Experimentally, NaTaO3 (Pnma) has a formation enthalpy of -1378 kJ/mol (orthorhombic perovskite, powder, 298 K, oxide melt solution calorimetry with thermochemical cycle). orthorhombic NaTaO$_{3}$ (Pnma) was studied in r2SCAN meta-GGA, where its formation energy from the elements equals -2.90 eV/atom.
As measured, Nd2O3 (C-form, Ia-3) has an optical gap of 4.0 eV (film, 298 K, UV absorption edge). Nd2O3 (Ia-3) was studied in HSE06 hybrid DFT (remark: 4f levels left out), where its calculated band gap equals 5.12 eV.
CdZn(SCN)$_{4}$ (I$\bar{4}$) was studied in r2SCAN meta-GGA, where its nitrogen 2p occupation number per atom equals 3.8, its band center ε_2p − E$_{VBM}$ of occupied N states equals -3.53 eV, its sulfur 3p occupation number per atom equals 4.3 and its band center ε_3p − E$_{VBM}$ of occupied S states equals -1.95 eV.
Within HSE06 hybrid DFT, C$_{16}$H$_{22}$O$_{10}$Pb$_{2}$ (P$\bar{1}$) is found to have a calculated band gap of 4.53 eV.
Ta$_{4}$V$_{3}$ (P6/mmm) was studied in vdW-DF3-opt2, where its DOS within ~0.4 eV of E$_{F}$ equals 1.072 states/eV per atom.
Within SevenNet-l3i5 (machine-learned potential), KClF$_{2}$ (R$\bar{3}$m) is found to have an atomic volume of 22.5 Å³ per atom.
Within r²SCAN+rVV10, IrWO$_{5}$ (Cc) is found to have a formation energy from the elements of -1.70 eV/atom.
Ba5Sb2P (C2/c) was studied in r²SCAN+rVV10, where its modulus of rigidity (G) equals 12.7 GPa, its Young's modulus equals 33.0 GPa, its transverse contraction ratio equals 0.30, its D$_{calc}$ equals 4.70 g/cm³, its bulk modulus under hydrostatic loading equals 26.7 GPa and its universal anisotropy index (5G_V/G$_{R}$ + K$_{V}$/K$_{R}$ − 6) equals 1.1.
Electrons as charge carriers in SnGeO$_{3}$ (P2$_{1}$/c) was studied in r²SCAN + SOC, where its 900 K Seebeck coefficient when doped to 1e+18 carriers per cubic centimeter equals -580 μV K⁻¹, its 900 K Seebeck coefficient when doped to 1e+19 carriers per cubic centimeter equals -382 μV K⁻¹, its 900 K Seebeck coefficient when doped to 1e+20 carriers per cubic centimeter equals -196 μV K⁻¹ and its 900 K Seebeck coefficient when doped to 1e+21 carriers per cubic centimeter equals -72 μV K⁻¹.
As measured, Tm2S3 (Ia-3) has a = 12.489 Å (diffraction). Within AM05, Tm2S3 (Ia-3) is found to have an a of 12.404 Å.
Within r²SCAN+rVV10, Li$_{2}$PoO$_{3}$ (Cmme) is found to have an average Bader volume per Li atom of 3.0 Å^3, an average Bader volume per Po atom of 23.2 Å^3 and an average Bader volume per O atom of 17.4 Å^3.
CaPt$_{4}$In$_{6}$ (P$\bar{6}$m2) was studied in r2SCAN meta-GGA, where its partial DOS of Ca 3d states at E$_{F}$ per eV and Ca atom equals 0.30, its partial DOS of Pt 5d states at E$_{F}$ per eV and Pt atom equals 0.27, its partial DOS of In 5s states at E$_{F}$ per eV and In atom equals 0.098 and its partial DOS of In 5p states at E$_{F}$ per eV and In atom equals 0.34.
Within r²SCAN+rVV10, CuSiO$_{3}$ (Pmma) is found to have an elastic constant C$_{44}$ of 20.0 GPa, an elastic constant C$_{55}$ of 20.2 GPa and an elastic constant C$_{66}$ of 58.8 GPa.
Within PBEsol+SOC, Co$_{2}$Al$_{2}$SiGe (P4/nmm) (superlattice period 2 + 2) is found to have a calculated band gap of 0.00 eV.
Within PET-MAD-S 1.6 (machine-learned potential), La4CuAg5 (Amm2) is found to have an isotropic shear modulus μ (Hill approximation) of 15.39 GPa, a Hill-averaged Young's modulus of 42.27 GPa, a Poisson's ratio (Hill) of 0.373, a v$_{L}$ (polycrystal) of 3.181 km/s, an isotropic aggregate V$_{S}$ of 1.430 km/s and a Debye characteristic temperature from elastic data of 163.0 K.
Within an optimally tuned hybrid (PBE-based), BaSi4O9 (P321) is found to have a tuned fraction of short-range exact exchange of 35.2 % and a spread Ω of the Wannier function used in the optimal tuning of 0.85 Å².
P on Al's site in amorphous Al3O3N (mean over sites, Fermi level at the valence band's top, against black P and fcc Al) was studied in r2SCAN meta-GGA (remark: the same calculation in HSE06 failed its lab check in oxides; a learned potential made the glass), where its defect formation energy (q = +2) equals 0.69 eV, its defect formation energy (q = +1) equals 3.28 eV, its defect formation energy (q = 0) equals 4.61 eV and its defect formation energy (q = -1) equals 8.27 eV.
cubic ZrRh$_{3}$(111) on monoclinic Y$_{2}$Si$_{2}$O$_{7}$(110) was studied in r²SCAN+rVV10 (remark: this method failed a lab check: work of separation), where its W$_{sep}$ equals 1.55 J/m².
Within r²SCAN + SOC, Ba$_{3}$Si$_{2}$As$_{4}$ (C2/c) (remark: The undoped crystal's own electrons and holes change the coefficient by 10 μV/K or more up to 10¹⁹ per cm³ at 900 K, and the second set's often at heavier doping and lower temperature too. Those values hang on the gap, and on giving electrons and holes the same relaxation time. r2SCAN usually makes a gap too narrow. HSE06 gives these bands a gap of 1.32 eV) is found to have a S (undoped, τ ∝ 1/DOS, 600 K) of -851 μV K⁻¹ and a S (undoped, τ ∝ 1/DOS, 900 K) of -571 μV K⁻¹.
Within DFT (PBEsol), Cs$_{3}$PoF (Pm$\bar{3}$m) is found to have a calculated band gap of 1.75 eV.
ZrSc2Ti3Sn3 (Amm2) was studied in r²SCAN+SOC, where its calculated band gap equals 0.00 eV.
Within r2SCAN meta-GGA, Pd$_{6}$PtZn$_{2}$ (P4$_{2}$/mnm) is found to have a Fermi-level DOS including spin-orbit effects of 0.97 per eV per atom.
Within r²SCAN + SOC, C$_{8}$H$_{9}$NO$_{6}$ (Pc) is found to have a r2SCAN gap with SOC of 3.23 eV.
MnGa$_{2}$Si$_{3}$ (Cmcm) was studied in r2SCAN meta-GGA, where its calculated band gap equals 0.00 eV.